Simulation summary

crystal  space group  case  method  remark  result  observed
LiN₃  C2/m, no. 12  -  HSEsol  -  c33 151 GPa; c44 4.7 GPa; c66 20.8 GPa  -
TaTiGaO₆  P4₂nm, no. 102  -  r2SCAN  -  dNN(Ti–O) 1.96 angstrom; dNN(Ga–O) 1.97 angstrom; dNN(Ta–O) 1.98 angstrom  -
WC-type RuB  -  silver replacing ruthenium (Ag_Ru), 1 of 18 replaced  MS1  doubtful: it includes the strain energy of another functional's geometry  ΔE_sub 3.7 eV  -
AlCuLa₂  P2₁/m, no. 11  -  r2SCAN  -  spectral width of the hyperbolic regime 0.00 eV; mean interband ε″ (800–2500 nm) 36  -
CsGaH4  Pnma  -  r2SCAN  -  elastic constant C11 15.5 GPa; elastic constant C12 7.1 GPa; elastic constant C13 6.3 GPa; elastic constant C22 14.7 GPa; elastic constant C23 5.0 GPa; elastic constant C33 18.1 GPa  -
Al₄Ga₅  I4/mmm, no. 139  -  r2SCAN  -  electric field gradient (EFG) Vzz at aluminum nuclei 0.17 ×10²¹ V/m²; ηQ(Al) 0.75; absolute value of the nuclear quadrupole coupling constant of aluminum 0.598 MHz; frequency of the uppermost Al NQR line 0.165 MHz  -
UK₂As₂Se₆  P1̄, no. 2  -  r2SCAN+rVV10  -  electric field gradient (EFG) Vzz at potassium nuclei -1.54 ×10²¹ V/m²; ηQ(K) 0.68; absolute value of the nuclear quadrupole coupling constant of potassium 2.24 MHz; frequency of the uppermost K NQR line 1.20 MHz; electric field gradient (EFG) Vzz at arsenic nuclei -10.3 ×10²¹ V/m²; ηQ(As) 0.26  -
FeCrAs  F4̄3m, no. 216  -  r2SCAN  -  unscreened Drude plasma frequency ħω_p 3.79 eV; lowest plasmon frequency 16.87 eV; solar-weighted absorptance of an optically thick sample 52 %; visible transmittance T_vis at a film thickness of 10 nm 30 %; mean interband ε″ (800–2500 nm) 17  FeCrAs (P-62m): plasma energy 1.46 eV (in the basal plane, 6 K, reflectance)
InNi₆Cr  P4/mmm, no. 123  -  r2SCAN  the magnetic order is undecided  net spin moment 0.2 Bohr magnetons per atom  -
PdNiTlF₅  Imma, no. 74  -  r2SCAN+U  -  unsigned on-site spin magnetic moment (Ni, w/ SOC) 1.74 Bohr magnetons  -
AcSbO₂Se  Cmcm, no. 63  -  r2SCAN  -  per-atom electron population of the occupied Ac(6d) states 1.4; actinium 6d band centre (filled states only, valence band top at zero) -3.13 eV; per-atom electron population of the occupied Ac(5f) states 0.5; actinium 5f band centre (filled states only, valence band top at zero) -2.72 eV; per-atom electron population of the occupied Sb(5s) states 1.5; antimony 5s band centre (filled states only, valence band top at zero) -6.89 eV  -
ZnPd₁₂La₄  Im3̄m, no. 229  -  r2SCAN  -  electric field gradient (EFG) Vzz at lanthanum nuclei -2.07 ×10²¹ V/m²; ηQ(La) 0.00; absolute value of the nuclear quadrupole coupling constant of lanthanum 10.3 MHz; frequency of the uppermost La NQR line 2.21 MHz; electric field gradient (EFG) Vzz at zinc nuclei 0.00 ×10²¹ V/m²  -
Y₂AgKF₈  Pmmm, no. 47  -  HSE06  -  calculated band-gap energy 5.5 eV  -
Ge₅Te₇  C2/m, no. 12  -  PBEsol  -  formation enthalpy 0.0 eV/atom  -
Tl₂TcSc₆  P6̄2m, no. 189  -  r2SCAN  -  Sc-3d N(EF) per eV per Sc atom 0.91; Tc-4d N(EF) per eV per Tc atom 0.35; Tl-6s N(EF) per eV per Tl atom 0.014; Tl-6p N(EF) per eV per Tl atom 0.38  -
Ag₃Cs₃P₂  R3̄m, no. 166  -  PBEsol  -  volume per atom 30 Å^3/atom  -
wurtzite GaN  P6₃mc, no. 186  -  r2SCAN  -  lattice dilation term of the bandgap temperature coefficient at 300 K -0.10 meV/K; lattice expansion contribution to the zero-point renormalization of the band gap -55 meV; thermal expansion contribution to the band gap renormalization at 300 K (including zero-point expansion) -68 meV  -
Rb2Ag2ZrSe3S  P1  -  r2SCAN+rVV10  -  conduction-band effective mass 0.42 mₑ  -
TiTlNaO₃  C2/c, no. 15  -  HSE06  -  calculated band-gap energy 3.9 eV  -
ScLiCs₂Cl₆  R3̄m, no. 166  barium replacing cesium (Ba_Cs), crystallographic site 6c, frac. coords. [0, 0, 0.13]  r2SCAN+rVV10 with HSE06 band edges  further charges may be stable  donor level (+/0) above Ev 4.24 eV; donor level (+/0) below Ec 1.17 eV  -
Ga₂Ti  I4₁/amd, no. 141  (118) facet  r2SCAN  -  specific surface energy 1.4 J/m²  -
Sn₂Pb₂MgS₅  R3m, no. 160  -  PBEsol  -  average DOS within approximately ±0.2 eV of the Fermi level 0.025 states/eV per atom  -
Sr9PN5  Cm  -  LDA  doubtful: it includes the strain energy of another functional's geometry  energy of mixing ΔE_mix (reference states: Sr₃N₂ and Sr₃P₂, both in space group C2/m) 28.18 meV atom⁻¹  -
MnNb₂Se₄  C2/m, no. 12  spin-polarized, FM  PBEsol  -  volume per atom 19 Å^3/atom  -
Al₂CaBa₂As₄  C2/m, no. 12  300 K  r2SCAN+rVV10  -  median mean free path of heat carriers 24 nm; κ-weighted median phonon speed 2.1 km/s; median relaxation time τ of the heat carriers 11 ps  -
Na₂MgC₂O₆  R3̄, no. 148  -  HSE06  -  calculated band-gap energy 6.6 eV  -
Ti₂YLaO₆  Pmc2₁, no. 26  -  r2SCAN+U  -  bulk modulus B0 178 GPa  -
Al₂CuAgTe₄  I4̄2m, no. 121  hole transport  r2SCAN with spin–orbit coupling  The undoped crystal's own electrons and holes change the coefficient by 10 μV/K or more up to 10¹⁸ per cm³ at 900 K, and the second set's often at heavier doping and lower temperature too. Those values hang on the gap, and on giving electrons and holes the same relaxation time. r2SCAN usually makes a gap too narrow. HSE06 gives these bands a gap of 1.30 eV  largest ratio of power factor to scattering time at 300 K 6.5 ×10¹⁰ W/(m K² s); largest ratio of power factor to scattering time at 600 K 26 ×10¹⁰ W/(m K² s); largest ratio of power factor to scattering time at 900 K 49 ×10¹⁰ W/(m K² s)  -
Ga₃Ni₂Dy  P6/mmm, no. 191  -  r2SCAN  metallic, and in good metals electrons carry most of the heat  Pugh's ductility index (B/G) 2.09; longitudinal speed of sound 4.86 km/s; transverse acoustic velocity 2.62 km/s; average elastic wave velocity vm 2.93 km/s; characteristic Debye temperature Θ 351 K; lower limit of lattice thermal conductivity 0.91 W/m-K  -
Cr₄Sc₂Si₅  Ibam, no. 72  -  r2SCAN  -  electric field gradient (EFG) Vzz at scandium nuclei 1.39 ×10²¹ V/m²; ηQ(Sc) 0.92; absolute value of the nuclear quadrupole coupling constant of scandium 7.42 MHz; frequency of the uppermost Sc NQR line 1.44 MHz  -
RuCoBaO₆  P312, no. 149  -  r2SCAN+U  -  per-atom electron population of the occupied Ba(5p) states 5.9; barium 5p band centre (filled states only, valence band top at zero) -10.96 eV; per-atom electron population of the occupied Co(3d) states 7.1; cobalt 3d band centre (filled states only, valence band top at zero) -2.59 eV; per-atom electron population of the occupied Ru(4d) states 5.3; ruthenium 4d band centre (filled states only, valence band top at zero) -5.16 eV  -
SiHBr3  P63  -  rVV10  -  lowest zone-center optical phonon frequency (negative if imaginary) 35.35 cm-1  -